DFT results

crystal; space group; case; theory; calculated energy band gap [eV]; experimental value
FeIrO5Sr; P-1; -; r2SCAN+U; 0.23; -
GeNb5RuSi; Pmm2; m/n superlattice, m = 1, n = 1; vdW-DF-cx; 0.00; -
V2AtCl5; Pm; -; DFT-HSE06; 2.04; -
ZrPtSTeSe2; Cm; -; DFT-PBEsol; 0.00; -
2H-S2W; P63/mmc; -; DD-r2SCANH with spin-orbit coupling; 1.52; band gap 1.4 eV (layered van der Waals crystal, 300 K, ionic liquid-gated ambipolar transistor transfer curves)
Au6BaPd6; Immm; -; DFT-r2SCAN; 0.00; -
AlV; P21/m; -; DFT-HSE06; 0.00; -
Cl6KPuSc; P-31c; -; r2SCAN+rVV10; 0.32; -